crystal, symmetry, case, theory, remark, result, experiment
MgSnP2, "I-42d, tetragonal", -, r2SCANh, -, magnetic moment per atom 0.00 μ_B/atom, -
zinc blende InP, -, at 6 gigapascals, DFT-LDA, -, mean atomic volume 23.1 Å^3/atom, InP (F-43m) at ambient pressure: volume 25.03 Å³/atom (diffraction)
Li3AgCr2O8, "C2/m, monoclinic", -, an optimally tuned hybrid with spin-orbit coupling, -, calculated energy band gap 3.34 eV, -
MgPo, "P63mc, hexagonal", -, HSE, -, magnetic moment per atom 0.00 μ_B/atom, -
NaPt2H6, P4/mmm, -, linear response in r2SCAN, -, λ_ep 0.33, -
CaRhH2, "P4/mmm, tetragonal", -, PBEsol with the coupling to phonons, -, linear specific heat coefficient 2.66 mJ/(mol K²), -
AlSb, F-43m, -, GGA-PBE, -, calculated energy band gap 1.22 eV, band gap 1.6 eV
HfSiO4, "I41/amd, tetragonal", (110) face, r²SCAN, -, E_surf 1.51 J/m2, -
HfZrTi2N4, "I-4m2, tetragonal", -, GGA-PBEsol, -, lowest optical-branch frequency at the BZ center (negative for an imaginary mode) 148.6 cm⁻¹; ab-plane electron-phonon resistivity at room temperature 20.25 μΩ cm; c-axis electron-phonon resistivity at room temperature 21.82 μΩ cm; EPC constant λ 0.833; mean free path l_e of conduction electrons at room temperature 3.457 nm, -
L12 Pt3Zn, -, -, GGA-PBEsol, -, resistivity ρ at 300 K 13.5 μΩ cm, -
DyWB4, "Pbam, orthorhombic", -, r²SCAN, -, mean atomic volume 10.6 Å^3/atom, -
ordered Mg0.5Zn0.5Se, "P3m1, trigonal", -, GGA-PBEsol, -, "lowest optical-branch frequency at the BZ center (negative for an imaginary mode) 49.44 cm⁻¹; relative permittivity ε_r (electronic contribution, averaged over directions) 5.979; direction-averaged CLTE at room temperature 5.517 10⁻⁶/K; in-plane (⊥ c) coefficient of linear thermal expansion at room temperature 7.623 10⁻⁶/K; linear expansion coefficient α_∥c at room temperature 1.304 10⁻⁶/K; mean Gruneisen parameter ⟨γ⟩ (300 K) 0.570", -
Ti2Cu2SiP, "Pmc21, orthorhombic", -, linear response in r2SCAN, -, λ_ep 0.29, -
ilmenite NaBiO3, "R-3, rhombohedral", -, r2SCAN+rVV10, -, D_calc 6.62 g/cm³; energy above the lowest-energy combination of other phases -10 meV per atom; atomisation energy per atom 3.75 eV atom⁻¹, density 6.5 g/cm³ (given as relative density)
CsCl-type LaZn, -, -, r²SCAN, -, "density of electronic states g(E) within roughly 0.2 eV on either side of the Fermi level 1.011 states/eV per atom; avg. Fermi velocity v_F 4.050 10⁵ m/s; intraband plasma frequency ω_p (isotropic average) 4.756 eV; bulk resistivity × MFP, directional mean 12.10 10⁻¹⁶ Ω m²", -
Sr2HgWO6, "C2/m, monoclinic", -, r²SCAN, -, "electron effective mass for density of states calculations 0.43 m₀; effective electron mass m_n* in the direction of lowest mass 0.41 m₀; maximum directional electron effective mass 0.49 m₀; splitting between the lowest and next conduction bands at the conduction band minimum 1.31 eV; m*_DOS,h 1.62 m₀; minimum eigenvalue of the hole effective-mass tensor 0.54 m₀", -
Ti2O3S, "C2, monoclinic", -, GGA-PBEsol, -, mean atomic volume 14.2 Å^3/atom, -
NaAsCO, "R3m, rhombohedral", -, HSE, -, calculated lowest direct bandgap 3.868 eV, -
Li7Zn5Ge3, "P-43m, cubic", -, GGA-PBEsol, -, magnetic moment per atom 0.00 μ_B/atom, -
Be4In3Al5S16, "P-4, tetragonal", -, r²SCAN, -, calculated minimum direct band gap 3.03 eV, -
"GaAs grown in a hydrogen ambient (10^−1 bar, 1000 °C, anion share 0.55) with Zn at a doping level of 10^20.44 cm⁻³ and given a post-growth anneal at 550 °C", -, -, r2SCAN, -, log₁₀ of the free-hole density n_h in cm⁻³ 20.44; acceptor depth 0.0222 eV; dopant supersaturation -0.237 eV, -
C15 ScAl2, "Fd-3m, cubic", -, r²SCAN, -, EPC constant λ 0.257; mean free path l_e of conduction electrons at room temperature 9.502 nm, -
PbMg2N2, P-3m1, -, GGA-PBEsol, -, D_calc 6.539 g/cm³; mean NN distance 2.255 Å; a-axis length 3.590 Å; unit-cell parameter c 6.458 Å; mean Pb-site bond distance (CN = 6) 2.814 Å, -
Ag2InAu, P4/mmm, -, SevenNet-0 (machine-learned potential), without LO-TO splitting, ω_max(Γ) 127 cm⁻¹, -
Ti3Co, "Cmcm, orthorhombic", -, GGA-PBE, -, D_calc 5.43 g/cm³; atomisation energy per atom 5.42 eV atom⁻¹; D(E_F) 1.36 per eV per atom, -
Cu2MoRu, P4/mmm, -, GGA-PBEsol, -, mean atomic volume 12.9 Å^3/atom, -
La2ThGa, "Cmcm, orthorhombic", -, r²SCAN, -, mean atomic volume 31.2 Å^3/atom, -
TlRh3Te2, "P6/mmm, hexagonal", -, r²SCAN, the magnetic order is undecided, highest magnetic moment on any atom 0.18 Bohr magnetons; magnetization 0.06 T; magnitude of the spin polarisation P at the Fermi energy 12 %; ferromagnetic stabilization energy relative to the lowest competing magnetic order 2 meV per magnetic atom, -
YPd2Be4, "I4/mmm, tetragonal", -, GGA-PBEsol, -, calculated energy band gap 0.00 eV, -
CaY2Te4, "Fd-3m, cubic", -, "r2SCAN+rVV10, with polar phonons by Feynman's polaron", -, large-polaron mass m_pol (electrons) 0.615 m₀; phonon-renormalized hole mass (Fröhlich polaron) 2.006 m₀, -
NaRa2OsO6, "R-3m, rhombohedral", -, r²SCAN, -, magnetic moment per atom 0.10 μ_B/atom, -
Fe2OF3, "C2/m, monoclinic", -, r2SCAN+rVV10, -, enthalpy of formation -2.28 eV atom⁻¹, -